Simulation summary

formula & symmetry & system & experiment & functional & result \\
\hline
silver aluminum sulfide (AgAlS$_{2}$) & P3m1 & +1% strain along the [11$\bar{2}$0] axis, no transverse cell relaxation & unstrained AgAlS2 (I-42d): band gap = 3.13 eV (single crystal, room-temperature gap) & HSE06 hybrid DFT & theoretical lowest direct bandgap 2.939 eV; elastic strain energy 0.713 meV atom⁻¹; uniaxial normal stress (compression negative) 1.265 GPa \\
indium gallium zinc oxide (InGaZnO$_{4}$) & R3m & external pressure of 16 GPa & InGaZnO4 (R-3m) at ambient pressure: band gap = 3.5 eV (single crystal) & DSH & theoretical lowest direct bandgap 4.651 eV \\
indium gallium phosphide (InGa$_{2}$P$_{3}$) & Cmc2$_{1}$ & - & - & MS1 & theoretical lowest direct bandgap 1.639 eV \\
ordered Cd$_{0.6}$Zn$_{0.4}$Te & I$\bar{4}$m2 & - & Cd0.6Zn0.4Te (alloy, F-43m): band gap = 1.84 eV (film, 4.5 K, exciton photoluminescence plus binding energy) & LDA+SOC & theoretical lowest direct bandgap 0.259 eV \\
K$_{2}$TeBr$_{4}$I$_{2}$ & C2/m & (010) biaxial strain, ε$_{∥}$ = -3%, ε$_{⊥}$ = 0 & - & r2SCAN-L & theoretical lowest direct bandgap 2.155 eV \\
C$_{10}$H$_{2}$Br$_{2}$O$_{2}$S$_{2}$ & C2/c & - & - & r2SCAN+D3(BJ) & theoretical lowest direct bandgap 0.978 eV \\
Ga5AlP4Sb2 & Pmm2 & +0.75% biaxial strain in the (001) plane & - & MS1 & theoretical lowest direct bandgap 0.696 eV \\
chalcopyrite ZnSnP$_{2}$ & I$\bar{4}$2d & ε_[001] = -0.8%, uniaxial & unstrained ZnSnP2 (chalcopyrite, I-42d): band gap = 1.6 eV & DFT-LDA & theoretical lowest direct bandgap 0.628 eV \\
InAl$_{2}$P$_{2}$As & I$\bar{4}$m2 & ε_[110] = -3.6%, uniaxial & - & HSE06 hybrid DFT & theoretical lowest direct bandgap 2.433 eV \\
NaIH$_{6}$ & R$\bar{3}$m & - & - & PBEsol+SOC & theoretical lowest direct bandgap 1.359 eV \\
zinc-blende GaAs & - & biaxial ε$_{∥}$ = -1%, (110) plane & unstrained GaAs (zincblende, F-43m): band gap = 1.43 eV & HSE06 hybrid DFT & theoretical lowest direct bandgap 1.461 eV \\
Na2TlAsSe4 & I-42m & - & - & DD-RSH-CAM & theoretical lowest direct bandgap 2.729 eV \\
Zr$_{2}$N$_{2}$S & P$\bar{3}$m1 & - & - & M06-2X & theoretical lowest direct bandgap 5.289 eV \\
Ca$_{3}$GeF$_{2}$ & Cmcm & constrained to the Ca$_{3}$SnF$_{2}$ lattice & - & PBE0 & theoretical lowest direct bandgap 1.698 eV \\
Pb3CdSe4 & P4/mmm & - & - & HSE06 hybrid DFT & theoretical lowest direct bandgap 0.806 eV \\
orthorhombic LaLuO$_{3}$ & - & biaxial ε$_{∥}$ = -1%, (001) plane & LaLuO3 (Pnma): optical gap = 5.6 eV (at an unstated temperature, on a single crystal) & HSE06 hybrid DFT & theoretical lowest direct bandgap 6.315 eV \\